compound, space group, system, theory, remark, result, experimental value
Al2Pd8Te, #12, -, r²SCAN, -, elastic constant C46 3.5 GPa, -
C4H10BClN2O, P-1, -, r2SCAN+rVV10, -, occupation n_2p per O atom 4.3; occupied O 2p band center relative to the valence band maximum -3.20 eV; occupation n_2p per N atom 3.5; occupied N 2p band center relative to the valence band maximum -3.95 eV; occupation n_3p per Cl atom 5.1; occupied Cl 3p band center relative to the valence band maximum -1.68 eV, -
GaNi9Y2 (100), #65, -, r²SCAN, -, surface energy γ 2.0 J/m^2, -
Sn2Y2Sr2O, #139, -, r²SCAN, -, solar absorptance of an opaque sample 60 %; daylight transmission at 10 nm thickness 32 %; spectral width of the hyperbolic regime 0.00 eV; avg. Im ε_inter for λ from 800 to 2500 nm 12, -
Al2SrB2O7, #155, -, r²SCAN, -, D_calc 2.731 g/cm³; mean nearest-neighbour (NN) spacing 1.546 Å; unit cell dimension a 4.903 Å; length of lattice vector c 24.11 Å; average distance between Al and its 4 nearest neighbours 1.750 Å, "a = 4.904, c = 23.935 Å (diffraction)"
ordered YBr2I0.5Cl0.5, #8, -, r2SCAN+D3(BJ), -, mean atomic volume 36 A^3/atom, -
ErLiGe (0001), #189, "outermost layer Li3Ge2, subsurface Er3Ge", r²SCAN, -, work function φ 3.7 eV, -
ZrLa2CaO6, #148, -, r²SCAN, -, elastic constant C15 -13.7 GPa, -
Zn3Pd2Sr, #191, -, r²SCAN, -, r2SCAN resistivity of a square wire of width 8 nm at 300 K 14.1 μΩ-cm, -
PdGeS, #29, -, r2SCAN with spin–orbit coupling, "The undoped crystal's own electrons and holes change the coefficient by 10 μV/K or more up to 10¹⁸ per cm³ at 300 K, up to 10¹⁹ at 600 K and up to 10²⁰ at 900 K, and the second set's often at heavier doping and lower temperature too. Those values, of which some even have their sign reversed, hang on the gap, and on giving electrons and holes the same relaxation time. r2SCAN usually makes a gap too narrow. HSE06 gives these bands a gap of 0.46 eV", σaa/τ at zero doping and T = 300 K 0.020 ×10¹⁸ per Ω m s; σaa/τ at zero doping and T = 600 K 0.71 ×10¹⁸ per Ω m s; σaa/τ at zero doping and T = 900 K 2.9 ×10¹⁸ per Ω m s; σbb/τ at zero doping and T = 300 K 0.016 ×10¹⁸ per Ω m s; σbb/τ at zero doping and T = 600 K 0.59 ×10¹⁸ per Ω m s; σbb/τ at zero doping and T = 900 K 2.6 ×10¹⁸ per Ω m s, -
Os3Re, #194, 189Os Mössbauer spectrum, r²SCAN, -, Os Mössbauer isomer shift with respect to the ¹⁸⁹Ir source -0.66 mm/s, -
Cs2Ac2ZrSe6, C2/m, "Hf on Ac's site, in the growth that favours it most", r2SCAN+rVV10 with HSE06 band edges, further charges may be stable, formation energy at the VBM for charge state +2 -1.59 eV; formation energy at the VBM for charge state +1 -1.60 eV; formation energy at the VBM for charge state 0 0.72 eV, -
CaNiCu2, R-3m, -, r²SCAN, -, principal EFG component Vzz at the Cu site -4.45 ×10²¹ V/m²; Cu quadrupolar asymmetry parameter ηQ 0.95; magnitude of the Cu quadrupole coupling constant 23.7 MHz; highest nuclear quadrupole resonance frequency of copper 13.5 MHz, -
Al4Zn4Ag3, #2, -, r²SCAN, -, elastic constant C45 -3.7 GPa; elastic constant C46 0.3 GPa; elastic constant C56 7.6 GPa, -
AgInS2, R-3m, "Mg on In's site, in the growth that favours it most", r2SCAN with HSE06 band edges, further charges may be stable, defect formation energy at mid-gap 0.47 eV, -
Cu2Sb-type AlMnGe (001), #129, "outermost layer Al, subsurface Ge", r²SCAN, -, tensile surface stress τ averaged over in-plane directions 0.5 N/m, -
ZnMg4Ca2, #166, -, r²SCAN, -, volume-specific absorption cross-section σ_abs/V of a small sphere in H₂O (400–700 nm) 16 μm²/μm³; volume-specific absorption cross-section σ_abs/V of a small sphere in H₂O (700–1350 nm) 2.8 μm²/μm³, -
CoBiSeO6, #163, -, r2SCAN+U, -, effective mass of electrons 0.98 mₑ, -
Nb3Ru, P4/mmm, -, r²SCAN, -, unscreened Drude plasma frequency ħω_p 6.03 eV; lowest principal unscreened plasma frequency 5.77 eV; lowest volume plasmon energy Ep 10.79 eV; −ε′/ε″ (633 nm) 0.25; solar absorptance of an opaque sample 31 %; daylight transmission at 10 nm thickness 11 %, -
Mn2La2O3Te2, #139, -2.4% biaxial strain parallel to (100), HSE, -, minimum optical phonon frequency ω_min at the Γ point (imaginary modes negative) 65.70 cm⁻¹, -
RuAl(110) on HfO2(210) (polar orthorhombic hafnia structure), -, -, r2SCAN+rVV10, -, equilibrium interface separation deq 1.76 Å, -
orthorhombic SnZnN2, #33, -, r²SCAN, -, averaged LO-phonon energy ELO 74 meV, -
SrC2N2Se2, C2/c, -, r²SCAN, -, calculated Eg 3.7 eV, -
SrCaAg2, P4/mmm, -, r²SCAN, -, average QTAIM charge of Sr 1.28 e; average QTAIM charge of Ca 1.34 e; average QTAIM charge of Ag -1.31 e, -